C5H4CuN2O4 (space group P21/c); r²SCAN+rVV10 shifted to the HSE06 gap; onset of direct absorption at 1 per μm 3.83 eV; calculated onset above band gap 0.01 eV; onset of direct absorption at 10 per μm 4.63 eV; direct absorption at 589 nm 0.00 per μm; efficiency of an ideal solar cell 0.5 μm thick by direct absorption 0.2 %
strontium zirconium oxide (Sr2Zr7O16) (space group R-3); r2SCAN; static dielectric constant 20.4
chromium fluoride (Cr2F7) (space group Imma); r²SCAN+U; rms displacement along one axis at 298 K (Cr) 0.095 Å; rms displacement along one axis at 298 K (F) 0.135 Å
NdTa2O6F (space group Imma); HSE06 (remark: 4f levels left out); calculated band gap 4.77 eV
lithium protactinium tantalum oxide (LiPa2TaO8) (space group P2); r2SCAN; calculated band gap 3.09 eV
tin vanadium oxide (SnV4O12) (space group C2), p-type carriers; HSE06+SOC (remark: The holes are so heavy that they may hop rather than move in bands, which the calculation assumes); highest power factor over relaxation time (300 K) 4.9 ×10¹⁰ W/(m K² s); highest power factor over relaxation time (600 K) 5.0 ×10¹⁰ W/(m K² s); highest power factor over relaxation time (900 K) 5.9 ×10¹⁰ W/(m K² s)
palladium gold fluoride (PdAu2F6) (space group P-1); r²SCAN+SOC; valence spin splitting 0.00 meV; valence spin splitting coefficient α 0.00 eV Å; conduction spin splitting 0.00 meV; conduction spin splitting coefficient α 0.00 eV Å
Cu2AuSbS4 (space group I-42m); r²SCAN+SOC (remark: The undoped crystal's own electrons and holes change the coefficient by 10 μV/K or more up to 10²⁰ per cm³ at 300 K, up to 10²⁰ at 600 K and up to 10²¹ at 900 K, and the second set's often at heavier doping and lower temperature too. Those values hang on the overlap, and on giving electrons and holes the same relaxation time. r2SCAN can close a real gap. HSE06 gives these bands a gap of 0.34 eV); undoped Seebeck coefficient (a, 300 K) -4 μV/K; undoped Seebeck coefficient (a, 600 K) -3 μV/K; undoped Seebeck coefficient (a, 900 K) 11 μV/K; undoped Seebeck coefficient (c, 300 K) 13 μV/K; undoped Seebeck coefficient (c, 600 K) 29 μV/K; undoped Seebeck coefficient (c, 900 K) 54 μV/K
calcium palladium phosphide (CaPdP) (space group Amm2); SOGGA; calculated band gap 0.00 eV
ordered Cd0.5Hg0.5O (space group P2_1/c), SL with (m, n) = (2, 2); mBEEF; median energy of the optical transitions 4.880 eV
yttrium scandium platinum antimonide (YSc3Pt4Sb4) (space group P-43m); PBEsol0; calculated band gap 1.67 eV
wurtz-stannite AgCd2GaS4, substitutional lithium impurity at the cadmium site, growth conditions most conducive to defect formation; r²SCAN with HSE06 band edges; formation energy with Fermi level at valence band top (charge +1) 1.27 eV; formation energy with Fermi level at valence band top (charge 0) 0.87 eV; formation energy with Fermi level at valence band top (charge -1) 1.36 eV
Hf4Pd intermetallic (space group I4/mmm); r2SCAN; wavelength (dip in reflectance) 430 nm; reflectance (dip in reflectance) 41 %
Y2Cu2O2TeS (space group P4mm); r2SCAN; rms displacement along one axis at 0 K (Y) 0.037 Å; rms displacement along one axis at 0 K (Cu) 0.057 Å; rms displacement along one axis at 0 K (O) 0.054 Å; rms displacement along one axis at 0 K (Te) 0.039 Å; rms displacement along one axis at 0 K (S) 0.053 Å
C2H2N6O4 (space group P21/c), at 3 GPa; BEEF-vdW; volume 10.5 Å³/atom; vs measured: C2H2N6O4 (P21/c) at ambient pressure: volume 11.47 Å³/atom (293 K, diffraction)
Y2VNi9 intermetallic (space group P4/mmm); r2SCAN; colour CIELAB (L*) 83; colour CIELAB (a*) -2; colour CIELAB (b*) 1; colour CIELAB (C*) 2
nickel lead fluoride (NiPbF6) (space group R-3); optB88-vdW; formation energy -1.96 eV/atom
BaPt4Cu intermetallic (space group P-6m2), (10-11) face; r2SCAN; surface energy 1.47 J/m2
strontium gold gallium germanide (Sr2Au4GaGe3) (space group P-4m2); r2SCAN; bulk modulus 80 GPa
calcium niobium nitride (CaNbN2) (space group R-3m); r2SCAN; field gradient Vzz (Ca) -2.75 ×10²¹ V/m²; field gradient's asymmetry (Ca) 0.00; quadrupole coupling size (Ca) 2.71 MHz; highest NQR line (Ca) 0.581 MHz; field gradient Vzz (Nb) -2.63 ×10²¹ V/m²; field gradient's asymmetry (Nb) 0.00
C34H20F4O2 (space group P-1); r²SCAN+rVV10; nearest neighbours (C–H) 1.08 Å; nearest neighbours (C–C) 1.35 Å; nearest neighbours (C–F) 1.35 Å; nearest neighbours (C–O) 1.37 Å
Y3NiIn2Ga3 intermetallic (space group P-62m); r2SCAN; reflectance (450 nm) 50 %; reflectance (550 nm) 54 %; reflectance (633 nm) 49 %; reflectance (650 nm) 50 %
LaZn6Ga2 (space group P4/mmm); r2SCAN; states at the Fermi level per eV per atom of its element (La 5d) 0.47; states at the Fermi level per eV per atom of its element (La 4f) 0.11; states at the Fermi level per eV per atom of its element (Zn 3d) 0.007; states at the Fermi level per eV per atom of its element (Ga 4s) 0.085; states at the Fermi level per eV per atom of its element (Ga 4p) 0.23
MnNiPdAl (space group I-4m2); r²SCAN+SOC; orbital moments (spins along c, Ni) 0.039 μB; orbital moments (spins along c, Pd) 0.021 μB; orbital moments (spins along a, Ni) 0.028 μB